Crystal & Space group & Case & Theory & Remark & Result & measured \\
\hline
SnAu$_{4}$Sr$_{2}$Sb$_{3}$ & P$\bar{4}$m2 & - & r²SCAN+rVV10 & - & Bader volume averaged over Sr sites 20.4 Å³; Bader volume averaged over Au sites 26.7 Å³; Bader volume averaged over Sn sites 24.8 Å³; Bader volume averaged over Sb sites 26.6 Å³ & - \\
TaC & P6$_{3}$/mmc & - & DFT (r2SCAN) & - & modulus of rigidity (G) 192 GPa; elastic modulus 485 GPa & TaC (Fm-3m): shear modulus = 221 GPa, Young's modulus = 560 GPa \\
Ca3CuNi2(PO4)4 & C2/c & - & r²SCAN+U shifted to the HSE06 gap & - & static refractive index n(0) 1.67; high-frequency dielectric constant 2.78; refractive index n (λ = 589 nm) 1.69; long-wavelength Δn 0.043; refractive-index anisotropy at 589 nm 0.049; V-number 51 & - \\
Cd4ZnS5 & R3m & - & a fit to the RPA's screening (on r²SCAN's bands) & - & screening parameter μ 1.23 Å⁻¹ & - \\
ReMgPb$_{2}$O$_{6}$ & Fm$\bar{3}$m & - & DFT (r2SCAN) & - & elastic constant C$_{11}$ 219 GPa; elastic constant C$_{12}$ 109 GPa; elastic constant C$_{44}$ 73.7 GPa & - \\
GdFeO3-type TiYO$_{3}$ & - & - & DFT (r2SCAN) & - & net magnetic moment μ 0.2 μB per atom & saturation moment per atom = 0.16 μB (orthorhombic GdFeO3-type perovskite, single crystal, magnetometry) \\
AuCaAs & I4$_{1}$md & - & DFT-PBEsol & - & enthalpy of formation -0.8 eV per atom & - \\
Y2LuRu2In & I4/mmm & - & DFT-PBEsol & - & calculated energy gap 0.0 eV & - \\
WIr$_{3}$/CdS (000$\bar{1}$) & - & - & r²SCAN with HSE06 band edges & this method failed its lab check & n-type Schottky barrier 0.16 eV; p-type Schottky barrier 2.01 eV & - \\
AlGa$_{2}$In$_{2}$As$_{5}$ & I$\bar{4}$m2 & - & DFT-PBEsol & - & enthalpy of formation -0.3 eV per atom & - \\
ZnHg$_{3}$CdSe$_{5}$ & Imm2 & - & hybrid DFT (HSE06) & - & calculated direct band gap 0.540 eV & - \\
NbTi$_{4}$CN$_{4}$ & R3m & V$_\text{N}^{×}$ (site 1 of 4), 40-atom cell & DFT (r2SCAN) & - & avg. 1NN radial relaxation around the defect (+ outward, − inward) 0.055 angstrom; largest displacement of a host atom 0.122 angstrom & - \\
ScCeSi & I4/mmm & -3% biaxial strain in the (001) plane, other dimensions held & SevenNet-0 (machine-learned potential) & - & lowest zone-centre optic mode frequency (negative when imaginary) 63.00 cm^-1 & - \\
PtSn$_{2}$S$_{3}$Se$_{3}$ & P3m1 & - & SevenNet-l3i5+D3(BJ) (machine-learned potential) & - & enthalpy of formation -0.4 eV per atom & - \\
TiPd5 & Cmmm & - & DFT (r2SCAN) & - & enthalpy of formation -0.5 eV per atom & - \\
Al$_{7}$Ag$_{5}$Y & Imm2 & - & DFT (r2SCAN) & - & unscreened Drude plasma frequency ħω_p 4.60 eV; smallest principal value of unscreened ħω_p 4.07 eV; position of the lowest plasmon resonance 12.97 eV; localised surface plasmon Q factor (−ε$_{1}$/ε$_{2}$) for 633 nm light 0.08; opaque-surface solar absorptance α$_{sol}$ 36 %; fraction of daylight transmitted by a 10-nm-thick film 14 % & - \\
AuLaSb$_{2}$ & P4/nmm & - & r²SCAN+rVV10 & - & calculated energy gap 0.0 eV & band gap = 0 eV (a metal, no gap) \\
CsNbF6 & R-3 & - & DFT (r2SCAN) & - & maximum polar-mode LO frequency ω$_{LO}$ 681 cm^-1 & - \\
TlPF4 & C2 & - & WC & - & calculated energy gap 4.0 eV & - \\
VAg$_{3}$KTe$_{4}$ & R3m & - & r²SCAN+rVV10 & - & net magnetic moment μ 0.1 μB per atom & - \\
ZnCuCaSi$_{2}$ & I$\bar{4}$m2 & - & DFT (r2SCAN) & - & CIE L* 71; color coordinate a* 1; CIE b* -4; chroma C* 4 & - \\
Ge$_{4}$TeS$_{3}$ & P$\bar{1}$ & - & r²SCAN+rVV10 & - & net magnetic moment μ 0.0 μB per atom & - \\
PdCs$_{2}$Br$_{3}$Cl & Amm2 & - & hybrid DFT (HSE06) & - & calculated energy gap 2.9 eV & - \\
HfGeO$_{4}$ (001) covered by Co (0001) & - & - & r²SCAN+rVV10 & this method failed a lab check: a work of adhesion's change between two substrates & work of interfacial separation per unit area 1.26 J m⁻²; W$_{ad}$ (capped at 2γ_metal) 1.26 J m⁻²; wetting angle 120 degrees & - \\